Calculated properties

Calculations on Al2Pd4YCa (space group P-6m2, hexagonal) with PBEsol yield an E_f of -0.9 eV atom⁻¹.

Calculations on Al5Ni2Nd (space group Immm, orthorhombic) with PBEsol yield an E_f of -0.6 eV atom⁻¹.

With r2SCAN, we obtain for SnScF5 (space group Immm, orthorhombic) an E_f of -3.4 eV atom⁻¹.

With HSE06, we obtain for Au2SrBaP2 (space group P-3m1, trigonal) an E_f of -1.0 eV atom⁻¹.

With r2SCAN, we obtain for Cu4Te5S (space group Pmmn, orthorhombic) an E_f of 0.0 eV atom⁻¹.

With PET-OMat-S (machine-learned potential), we obtain for CuPt2As (space group Fm-3m, cubic) an E_f of -0.1 eV atom⁻¹.

Calculations on C11H20N2S3 (space group P1) with optPBE-vdW (remark: doubtful: it includes the strain energy of another functional's geometry) yield an E_f of -0.1 eV atom⁻¹.

Calculations on Ni5Co2 (space group C2/c, monoclinic) with r2SCAN yield an E_f of 0.0 eV atom⁻¹.

Calculations on TlBSe3 (space group Cc, monoclinic) with r2SCAN yield an E_f of -0.3 eV atom⁻¹.

Calculations on Hf4Zn (space group I4/mmm) with r2SCAN yield an E_f of -0.1 eV atom⁻¹.

Calculations on InTeI (space group Pmmn) with optB86b-vdW yield an E_f of -0.3 eV atom⁻¹.

With PBEsol, we obtain for PtCu3 (space group Pm-3m) an E_f of -0.1 eV atom⁻¹. As measured, PtCu3 (Pm-3m) has a formation enthalpy of -43.19 kJ/mol, or -0.1119 eV/atom (powder, direct synthesis calorimetry).

Calculations on C7H4N2O2Se (space group P21) with r²SCAN+rVV10 yield an E_f of 0.1 eV atom⁻¹.

Calculations on PbGeO4 (space group I-4, tetragonal) with r2SCAN yield an E_f of -1.2 eV atom⁻¹.

With PET-OMat-S (machine-learned potential), we obtain for PtNi2Co2Fe (space group Amm2, orthorhombic) (Amm2-type order, 50% pairs of dissimilar atoms) an E_f of -0.1 eV atom⁻¹.

Calculations on Na4HgP2 (space group R-3m) with vdW-DF-cx yield an E_f of -0.4 eV atom⁻¹.

With r²SCAN+rVV10, we obtain for ZrHSeBr (space group R3m, rhombohedral) an E_f of -1.3 eV atom⁻¹.

With PET-OMAD-S (machine-learned potential), we obtain for Hg2Cs2S3 (space group C2/m, monoclinic) an E_f of -0.7 eV atom⁻¹.

Calculations on HfCaF6 (space group Cmme, orthorhombic) with r2SCAN yield an E_f of -4.2 eV atom⁻¹.

With rVV10, we obtain for C4H8N2O4 (space group C2/m, monoclinic) an E_f of -0.6 eV atom⁻¹.

Calculations on Al2Ni7La3 (space group R-3m, rhombohedral) with r2SCAN yield an E_f of -0.4 eV atom⁻¹.

Calculations on IrZr4Si (space group P4/mcc, tetragonal) with r2SCAN yield an E_f of -0.7 eV atom⁻¹.

With PET-OMat-S (machine-learned potential), we obtain for NiAu3In2 (space group P-3m1) an E_f of -0.1 eV atom⁻¹.

With r2SCAN, we obtain for FeMnV2 (space group Fm-3m, cubic) an E_f of -0.2 eV atom⁻¹.